Computed values

Calculations on NiPd8Pt2 (C2/m, #12) with r2SCAN yield an ωp of 4.59 eV, a Fermi velocity vF (rms) of 3.19 ×10⁵ m/s, a figure of merit ρ0λ of 9.82 ×10⁻¹⁶ Ω m², a minimum unscreened plasma frequency of 4.35 eV, a Drude plasma energy (maximum over directions) of 4.80 eV and a product of resistivity and electron mean free path along the most favourable axis of 9.00 ×10⁻¹⁶ Ω m².
With r2SCAN, we obtain for Fe2Ni3Rh3 (Pmmm) a Fe 3d orbital occupancy per atom of 6.5, an EF-referenced center of mass of the occupied Fe 3d partial DOS of -3.44 eV, a Ni 3d orbital occupancy per atom of 8.8, an EF-referenced center of mass of the occupied Ni 3d partial DOS of -2.05 eV, a Rh 4d orbital occupancy per atom of 8.4 and an EF-referenced center of mass of the occupied Rh 4d partial DOS of -2.82 eV.
Calculations on DyP5 (P21/m) with r2SCAN yield a vibrational Helmholtz energy A_vib at 50 K of 50 meV atom⁻¹, a vibrational Helmholtz energy A_vib at 100 K of 48 meV atom⁻¹, a vibrational Helmholtz energy A_vib at 200 K of 35 meV atom⁻¹, a vibrational Helmholtz energy A_vib at 298 K of 14 meV atom⁻¹, a vibrational Helmholtz energy A_vib at 600 K of -91 meV atom⁻¹ and a vibrational Helmholtz energy A_vib at 1000 K of -288 meV atom⁻¹.
With r2SCAN+rVV10, we obtain for hexagonal Zr2InN(0001) on orthorhombic indium phosphate (001) (remark: this method failed a lab check: work of separation) a work of separation per unit area of 3.20 J m⁻².
Calculations on CsNaZnS2 (I-4m2, #119) with r2SCAN (remark: without LO-TO splitting) yield a maximum zone-center phonon frequency (no LO-TO splitting) of 355 cm-1.
Calculations on AgBO2 (C2/m, #12) with r2SCAN shifted to the HSE06 gap yield a n(589 nm) nearly ⊥ ab of 1.87, a refractive index at 589 nm in a direction 9° from the a axis of 1.88 and a nb(589 nm) of 1.90.
Calculations on AgMgInSe3 (Cm) (at 300 K) with r2SCAN+rVV10 yield a single-grain lattice thermal conductivity κl (a axis, 100 nm grain) of 0.65 W/mK, a lattice thermal conductivity along the b axis within a single 100 nm grain of 1.2 W/mK and a κL along c in a single 100 nm grain of 0.60 W/mK.
With r2SCAN+rVV10, we obtain for VSeTe (P3m1, #156) (remark: without LO-TO splitting) a maximum zone-center phonon frequency (no LO-TO splitting) of 286 cm-1.
Calculations on the (001) W11MoO36 surface (Pmmm, #47) (top layer half a plane of O, then MoO, from the bulk band edges) with r2SCAN yield a surface electron affinity (EA) of 7.29 eV.
Calculations on cubic Laves phase HfMo2 with r2SCAN yield a volume-normalized absorption cross section of a small nanosphere in water (400–700 nm) of 8.7 μm²/μm³ and a volume-normalized absorption cross section of a small nanosphere in water (700–1350 nm) of 2.7 μm²/μm³.
Calculations on Cu3ZnCr8Se16 (R3m, #160) (300 K) with r2SCAN (remark: metallic, and in good metals electrons carry most of the heat; the lattice part leaves out scattering by electrons, so may be too high) yield a κph ∥ a of 10 W/mK, a b-direction phonon thermal conductivity kph of 10 W/mK and a c-axis lattice thermal conductivity of 11 W/mK.
Calculations on Ta substituting for Ti in Ti2C (I41/amd) (1 in 16) with BEEF-vdW yield a substitution energy E_sub of 0.18 eV.
Calculations on AgAu6Al2 (Amm2) with r2SCAN yield a ⟨ε2^inter⟩ (800–2500 nm) of 53.
Calculations on Ba2AlF7 (C2/c, #15) with r2SCAN yield a bulk elastic modulus of 54 GPa.
With r2SCAN+rVV10, we obtain for P4/mmm MnIr(110) on Fm-3m Ca(110) a work of separation per unit area of 2.59 J m⁻², a shortest distance across the interface of 2.91 Å and a work function difference (MnIr minus Ca) of 1.91 eV.
With r2SCAN with spin–orbit coupling, we obtain for negative charge carriers (e⁻) in Sr5Si3 (I4/mcm, #140) (remark: The undoped crystal's own electrons and holes change the coefficient by 10 μV/K or more up to 10²¹ per cm³ at 300 K, up to 10²¹ at 600 K and up to 10²¹ at 900 K, and the second set's often at heavier doping and lower temperature too. Those values, of which some even have their sign reversed, hang on the overlap, and on giving electrons and holes the same relaxation time. r2SCAN can close a real gap. HSE06 gives these bands no gap) a thermoelectric power at room temperature and a carrier density of 1e+18 cm⁻³ of 11 uV/K, a thermoelectric power at room temperature and a carrier density of 1e+19 cm⁻³ of 11 uV/K, a thermoelectric power at room temperature and a carrier density of 1e+20 cm⁻³ of 11 uV/K and a thermoelectric power at room temperature and a carrier density of 1e+21 cm⁻³ of -13 uV/K.
With r2SCAN+rVV10, we obtain for Tl2BiTe3 (Immm, #71) a cell volume per atom of 33.3 A^3/atom.
Calculations on Fe2Al9Si4O24 (C2/m, #12) with HSE06 yield a calculated Eg of 0.67 eV.
With HSE06, we obtain for FrAg(NO3)2 (C2/m, #12) a calculated Eg of 4.55 eV.
Calculations on TaV2W2 (R-3m) with r2SCAN yield a Ta 5d contribution to N(EF) in states per eV per Ta atom of 0.60, a V 3d contribution to N(EF) in states per eV per V atom of 1.40 and a W 5d contribution to N(EF) in states per eV per W atom of 0.54.
Calculations on Pd8PtBi2 (Immm) with r2SCAN yield a heat of formation of -0.17 eV per atom.
Calculations on ZrVRh6 (P4/mmm, #123) with r2SCAN yield a G of 138 GPa, a tensile modulus of 350 GPa, a Poisson ratio of 0.27, a mass density of 11 g/cm^3, a bulk modulus of elasticity of 251 GPa and an A^U of 0.35.
With PBEsol, we obtain for Nb8Tl (I4/mmm, #139) a bulk elastic modulus of 171 GPa.
Calculations on Sr2TaIr4Ge3 (P-4m2, #115) with r2SCAN yield a bulk elastic modulus of 130 GPa.
Calculations on cubic CoO (Fm-3m, #225) with r2SCAN yield a cell volume per atom of 9.5 A^3/atom. In the lab, it shows a volume of 9.68 Å³/atom (diffraction).
Calculations on Lu3Al7 (Cmmm, #65) with MACE-MPA-0 (machine-learned potential) (remark: without LO-TO splitting) yield a maximum zone-center phonon frequency (no LO-TO splitting) of 273 cm-1.
Calculations on c-BN (+1.5% [110]/[001] shear strain) with PBEsol yield an E(ε) − E(0) of 1.880 meV atom⁻¹ and a τ_shear of 6.842 GPa.
With r2SCAN, we obtain for CoIr2 (C2/m, #12) a 46 component of the elastic stiffness tensor in Voigt notation of 13.1 GPa.
With HSE06, we obtain for a carbon-site vacancy in C4H6N8S2 (P21/c, #14) (4e site (0.4, 0.07, 0.14)) a (0/-1) defect level above the top of the valence band of 3.87 eV, a (0/-1) defect level below the bottom of the conduction band of 0.69 eV, a (-1/-2) defect level above the top of the valence band of 4.09 eV and a (-1/-2) defect level below the bottom of the conduction band of 0.47 eV.
With r2SCAN, we obtain for Ba(BF4)2 (C2/m, #12) a Ba a-axis RMS displacement at 298 K of 0.115 Å, a root mean square displacement (RMSD) of Ba along the crystallographic b axis at 298 K of 0.107 Å, a r.m.s. amplitude of thermal vibration of Ba along the c-axis at T = 298 K of 0.125 Å, a B a-axis RMS displacement at 298 K of 0.116 Å, a root mean square displacement (RMSD) of B along the crystallographic b axis at 298 K of 0.112 Å and a r.m.s. amplitude of thermal vibration of B along the c-axis at T = 298 K of 0.125 Å.
Calculations on K2SnGeBr6 (R3) with r2SCAN (remark: doubtful: this method may have relaxed the cell to another structure than the given one) yield an average electron effective mass of 0.54 m0.
With BEEF-vdW, we obtain for DyS (Fm-3m) (remark: not the ground state) a density of states within about 0.2 eV of the Fermi energy of 2.905 states/eV per atom, an average Fermi velocity of 0.715 10⁵ m/s, a spin polarization near EF of -91.61 % and a maximum atom-resolved spin moment of 4.331 μB.